formula; space group; theory; remark; result; observed
ThCr2Si2; I4/mmm; r2SCAN; metallic, and in good metals electrons carry most of the heat; "electronic thermal conductivity by Wiedemann Franz at 300 K (PBEsol) 7.6 W/(m K); bulk over shear modulus 1.49; longitudinal sound speed 5.51 km/s; transverse sound speed 3.28 km/s; mean sound speed 3.63 km/s; Debye temperature 413 K; minimum lattice thermal conductivity 0.98 W/(m K)"; -
LaNiZnSn₂; #129; r2SCAN; metallic, and in good metals electrons carry most of the heat; "electronic thermal conductivity by Wiedemann Franz at 300 K 34 W/(m K); longitudinal sound speed 4.05 km/s; minimum lattice thermal conductivity 0.58 W/(m K)"; -
MgZrNi₄; #216; r2SCAN; metallic, and in good metals electrons carry most of the heat; "electronic thermal conductivity by Wiedemann Franz at 300 K 31 W/(m K); bulk over shear modulus 2.15; longitudinal sound speed 6.04 km/s; transverse sound speed 3.24 km/s; mean sound speed 3.62 km/s; Debye temperature 457 K; minimum lattice thermal conductivity 1.3 W/(m K)"; -
CaAuGaAl2; I4mm; r2SCAN; metallic, and in good metals electrons carry most of the heat; "electronic thermal conductivity by Wiedemann Franz at 300 K 65 W/(m K); bulk over shear modulus 1.87; longitudinal sound speed 4.79 km/s; transverse sound speed 2.67 km/s; mean sound speed 2.98 km/s; Debye temperature 328 K; minimum lattice thermal conductivity 0.77 W/(m K)"; -
MgAu₂ZnAl; #156; r2SCAN; metallic, and in good metals electrons carry most of the heat; "electronic thermal conductivity by Wiedemann Franz at 300 K 89 W/(m K); bulk over shear modulus 2.47; longitudinal sound speed 4.04 km/s; transverse sound speed 2.07 km/s; mean sound speed 2.32 km/s; Debye temperature 264 K; minimum lattice thermal conductivity 0.66 W/(m K)"; -
NbSn₂; #70; r2SCAN; metallic, and in good metals electrons carry most of the heat; "electronic thermal conductivity by Wiedemann Franz at 300 K 5.6 W/(m K); bulk over shear modulus 2.12; longitudinal sound speed 4.57 km/s; transverse sound speed 2.46 km/s; mean sound speed 2.75 km/s; Debye temperature 290 K; minimum lattice thermal conductivity 0.66 W/(m K)"; -
Ni₃Ge₂; #51; r2SCAN; metallic, and in good metals electrons carry most of the heat; "electronic thermal conductivity by Wiedemann Franz at 300 K 30 W/(m K); bulk over shear modulus 2.12; longitudinal sound speed 5.79 km/s; transverse sound speed 3.12 km/s; mean sound speed 3.48 km/s; Debye temperature 446 K; minimum lattice thermal conductivity 1.2 W/(m K)"; -
La₅Ru₃Al₂; #199; r2SCAN; metallic, and in good metals electrons carry most of the heat; "electronic thermal conductivity by Wiedemann Franz at 300 K 3.7 W/(m K); bulk over shear modulus 3.07; longitudinal sound speed 3.83 km/s; transverse sound speed 1.82 km/s; mean sound speed 2.05 km/s; Debye temperature 210 K; minimum lattice thermal conductivity 0.49 W/(m K)"; -
ScCu₅; #191; r2SCAN; metallic, and in good metals electrons carry most of the heat; "electronic thermal conductivity by Wiedemann Franz at 300 K 58 W/(m K); bulk over shear modulus 2.49; longitudinal sound speed 5.28 km/s; transverse sound speed 2.70 km/s; mean sound speed 3.03 km/s; Debye temperature 377 K; minimum lattice thermal conductivity 1.0 W/(m K)"; -
Ru7B3; P63mc; r2SCAN; metallic, and in good metals electrons carry most of the heat; "electronic thermal conductivity by Wiedemann Franz at 300 K 5.3 W/(m K); bulk over shear modulus 2.70; longitudinal sound speed 6.57 km/s; transverse sound speed 3.27 km/s; mean sound speed 3.67 km/s; Debye temperature 486 K; minimum lattice thermal conductivity 1.4 W/(m K)"; Debye temperature = 470.2 K (polycrystal, calorimetric, T^3 term of low-temperature specific heat)
Fe₅SiB₂; #140; r2SCAN; metallic, and in good metals electrons carry most of the heat; "electronic thermal conductivity by Wiedemann Franz at 300 K (PBEsol) 11 W/(m K); bulk over shear modulus 1.62; longitudinal sound speed 7.34 km/s; transverse sound speed 4.27 km/s; mean sound speed 4.74 km/s; Debye temperature 657 K; minimum lattice thermal conductivity 1.9 W/(m K)"; -
V3Mo3Ge2; R32; r2SCAN; metallic, and in good metals electrons carry most of the heat; "electronic thermal conductivity by Wiedemann Franz at 300 K 15 W/(m K); bulk over shear modulus 1.81; longitudinal sound speed 6.78 km/s; transverse sound speed 3.83 km/s; mean sound speed 4.26 km/s; Debye temperature 525 K; minimum lattice thermal conductivity 1.4 W/(m K)"; -
CoGaSn; #216; r2SCAN; metallic, and in good metals electrons carry most of the heat; "electronic thermal conductivity by Wiedemann Franz at 300 K 52 W/(m K); bulk over shear modulus 2.58; longitudinal sound speed 4.76 km/s; transverse sound speed 2.40 km/s; mean sound speed 2.69 km/s; Debye temperature 313 K; minimum lattice thermal conductivity 0.81 W/(m K)"; -
Pt₅ZnP; #123; r2SCAN; metallic, and in good metals electrons carry most of the heat; "electronic thermal conductivity by Wiedemann Franz at 300 K 39 W/(m K); bulk over shear modulus 2.93; longitudinal sound speed 4.48 km/s; transverse sound speed 2.17 km/s; mean sound speed 2.44 km/s; Debye temperature 294 K; minimum lattice thermal conductivity 0.81 W/(m K)"; -
Sc4InGaN2; P-6m2; r2SCAN; metallic, and in good metals electrons carry most of the heat; "electronic thermal conductivity by Wiedemann Franz at 300 K (PBEsol) 22 W/(m K); bulk over shear modulus 1.44; longitudinal sound speed 6.63 km/s; transverse sound speed 3.98 km/s; mean sound speed 4.40 km/s; Debye temperature 516 K; minimum lattice thermal conductivity 1.3 W/(m K)"; -
Ti2GaC; R3m; r2SCAN; metallic, and in good metals electrons carry most of the heat; "electronic thermal conductivity by Wiedemann Franz at 300 K 49 W/(m K); bulk over shear modulus 1.32; longitudinal sound speed 7.43 km/s; transverse sound speed 4.56 km/s; mean sound speed 5.04 km/s; Debye temperature 628 K; minimum lattice thermal conductivity 1.6 W/(m K)"; -
Zr5Rh3; P63/mcm; r2SCAN; metallic, and in good metals electrons carry most of the heat; "electronic thermal conductivity by Wiedemann Franz at 300 K 4.2 W/(m K); bulk over shear modulus 4.42; longitudinal sound speed 4.86 km/s; transverse sound speed 2.03 km/s; mean sound speed 2.29 km/s; Debye temperature 255 K; minimum lattice thermal conductivity 0.69 W/(m K)"; -